Calculated properties

r2SCAN+rVV10 run on BaBi4In6 [P-6m2] finished: average volume per atom = 32 Å3/atom
r²SCAN run on manganese tetraboride [Pnnm] finished: average volume per atom = 7 Å3/atom; vs measured: MnB4 (C2/m): volume 7.33 Å³/atom (diffraction)
r2SCAN+rVV10 run on AgCoCu [I4mm], external pressure of 8 GPa finished: average volume per atom = 13 Å3/atom
r²SCAN run on cubic ZnIn2S4 [Fd-3m] finished: average volume per atom = 22 Å3/atom; vs measured: volume 21.21 Å³/atom (diffraction)
r²SCAN run on DyNiSi2 [Cmcm] finished: average volume per atom = 16 Å3/atom
GGA-PBEsol run on Al2Bi3Ga [Pmn21] finished: average volume per atom = 32 Å3/atom
GGA-PBEsol run on F7RbTl2 [Cmmm] finished: average volume per atom = 17 Å3/atom
HSE run on CuPt-ordered AlAs2Ga [R3m] finished: average volume per atom = 23 Å3/atom
r2SCAN+rVV10 run on Ac3BiO [Pm-3m] finished: average volume per atom = 29 Å3/atom
r2SCAN+U run on Ag3Cr3Fe2Li4O16 [Cm] finished: average volume per atom = 11 Å3/atom
r2SCAN+rVV10 run on MgZn4Te5 [I-4] finished: average volume per atom = 29 Å3/atom
r²SCAN run on GaN2Zr4 [Cmcm] finished: average volume per atom = 16 Å3/atom
r2SCAN+rVV10 run on AsO4PbRb [P21/m] finished: average volume per atom = 18 Å3/atom
HSE run on Hf2Zr4Ga3N3 [P1] finished: average volume per atom = 16 Å3/atom
GGA-PBEsol run on InNi4U [F-43m] finished: average volume per atom = 14 Å3/atom
mBEEF run on HfN3Ti2 [P21/m] finished: average volume per atom = 10 Å3/atom
r2SCAN+rVV10 run on WSeS [P-3m1] finished: average volume per atom = 19 Å3/atom
GGA-PBEsol run on Ge2HfNbPt2 [Pmn21] finished: average volume per atom = 16 Å3/atom
r²SCAN run on Pd6CuBi [P4/mmm] finished: average volume per atom = 16 Å3/atom
r2SCAN+rVV10 run on Pt2Cu2Mn [R-3m] (remark: not the ground state) finished: average volume per atom = 14 Å3/atom
GGA-PBEsol run on AuC2N3 [Cmcm] finished: average volume per atom = 14 Å3/atom
r²SCAN run on Zn(OH)F [Pnma] finished: average volume per atom = 9 Å3/atom; vs measured: volume 9.38 Å³/atom (diffraction)
r²SCAN run on Cd3HgS3Se [P1] finished: average volume per atom = 26 Å3/atom
r²SCAN run on BaGa2InZn [Imm2] finished: average volume per atom = 24 Å3/atom
r2SCAN+rVV10 run on F6GeSi [Fmmm] finished: average volume per atom = 16 Å3/atom
r²SCAN run on magnesium gallate [Cm] finished: average volume per atom = 10 Å3/atom
r2SCAN+rVV10 run on Cu(C2SO4F3)2·4H2O [P-1] finished: average volume per atom = 10 Å3/atom; vs measured: volume 11.55 Å³/atom (293 K, diffraction)
GGA-PBEsol run on PbZn3Se4 [P-43m] finished: average volume per atom = 26 Å3/atom
LAK run on Co2IrSc [P4/mmm] (remark: doubtful: a missing or small moment may come from starting with too little spin, or none) finished: average volume per atom = 14 Å3/atom
r2SCAN+rVV10 run on HoRb2S4Tm [P2/m] finished: average volume per atom = 26 Å3/atom
r²SCAN run on AsCoMo [Pnma] finished: average volume per atom = 13 Å3/atom
r2SCAN+D3(BJ) run on FeNb2S6 [Cm], Cm order with 67% unlike pairs finished: average volume per atom = 18 Å3/atom